First-principles data

PBEsol predicts that trigonal In3Fe2 in #164 (remark: without LO-TO splitting) has a highest zone-center phonon of 244 cm-1.
r²SCAN gives monoclinic Sn3In7 in #12 (remark: without LO-TO splitting) a highest zone-center phonon of 108 cm-1.
PBEsol predicts that tetragonal AlCo3V2 in #123 (remark: without LO-TO splitting) has a highest zone-center phonon of 353 cm-1.
As measured, Ba2MnWO6 (Fm-3m) has a highest zone-centre phonon of 810 cm⁻¹ (powder, Raman). r2SCAN+U gives double perovskite barium manganese tungstate (remark: without LO-TO splitting) a highest zone-center phonon of 815 cm-1.